Within HSE12s+SOC, GaInLu2N4 (#38) is found to have a volume of 15.0 A^3/atom.
Within r2SCAN meta-GGA, B2 GdZn is found to have a volume of 23.0 A^3/atom. As measured, GdZn (Pm-3m) has a volume of 23.68 Å³/atom (diffraction).
Within r2SCAN+rVV10, Ga4GeSi3Te4 (#8) is found to have a volume of 26.9 A^3/atom.
Within PET-OMat-S (machine-learned potential), NaRhS2 (R-3m) is found to have a volume of 18.0 A^3/atom.
C12H8Br2MnN4 (#58) was studied in r2SCAN+rVV10, where its volume equals 13.2 A^3/atom.
AlNi3Si (#12) was studied in r2SCAN meta-GGA, where its volume equals 11.1 A^3/atom.
Within r2SCAN meta-GGA, NNb13Zr (#123) is found to have a volume of 17.3 A^3/atom.
Within r2SCAN meta-GGA, B2Ru3U (#191) is found to have a volume of 12.9 A^3/atom. When it is measured, the volume is 12.81 Å³/atom (diffraction).
Within HSE12s, europium (#194) is found to have a volume of 53.0 A^3/atom. When Eu (Im-3m) is measured, the volume is 47.13 Å³/atom (5 K, diffraction).
Al2NP (#156) (pressurized to 5 GPa) was studied in PET-OMat-S (machine-learned potential), where its volume equals 14.6 A^3/atom.
Ba2Rh2Zn (#166) was studied in PET-OMat-S (machine-learned potential), where its volume equals 34.6 A^3/atom.
LiSr2NTe (P4/mmm) was studied in DFT (PBEsol), where its volume equals 23.0 A^3/atom.
Within r2SCAN+rVV10, Cs4S4Sn (#137) is found to have a volume of 37.9 A^3/atom.
BiC2SY4 (#187) was studied in r2SCAN meta-GGA, where its volume equals 21.0 A^3/atom.
Sr8P5Br (I-4) was studied in r2SCAN+rVV10, where its volume equals 28.5 A^3/atom.
Within HSE06 hybrid DFT, CoIrMgZr (#216) ((110) in-plane biaxial strain of -1.5%) is found to have a volume of 15.0 A^3/atom.